{"compound": "Rb2PdI3Br", "space_group": "No. 38", "method": "r2SCAN+rVV10", "energy of formation [eV per atom]": -1.1}
{"compound": "C6H6BBrO2", "space_group": "No. 2", "method": "r2SCAN+rVV10", "quadrupole coupling size (Br) [MHz]": 536, "highest NQR line (Br) [MHz]": 268}
{"compound": "tetragonal Mn2Sb", "space_group": "P4/nmm", "observed": "a = 4.078, c = 6.557 Å (diffraction)", "method": "revPBE+D3", "lattice constant a [Å]": 3.847, "lattice constant c [Å]": 6.315}
{"compound": "BaMn2O4", "space_group": "P21/m", "method": "r2SCAN+U shifted to the HSE06 gap", "onset of direct absorption at 1 per μm [eV]": 3.78, "calculated onset above band gap [eV]": 0.73, "onset of direct absorption at 10 per μm [eV]": 4.87, "direct absorption at 589 nm [per μm]": 0.00, "efficiency of an ideal solar cell 0.5 μm thick by direct absorption [%]": 1.2}
{"compound": "K2PaCl6", "space_group": "No. 12", "method": "r2SCAN+rVV10", "calculated band gap [eV]": 1.3}
{"compound": "NiCu2In5Sn", "space_group": "No. 156", "method": "DFT (r2SCAN)", "net moment [μB per atom]": 0.0}
{"compound": "monoclinic Pd7Se2(001)/cubic LiI(100) stack", "method": "r2SCAN+rVV10", "remark": "this method failed a lab check: work of separation", "work of separation [J/m²]": 0.57}
{"compound": "Ti5Al", "space_group": "No. 189", "method": "DFT (r2SCAN)", "interband ε2 (0.5 eV)": 42, "interband ε2 (0.75 eV)": 56, "interband ε2 (1 eV)": 53, "interband ε2 (1.25 eV)": 39, "interband ε2 (1.5 eV)": 36, "interband ε2 (2 eV)": 22}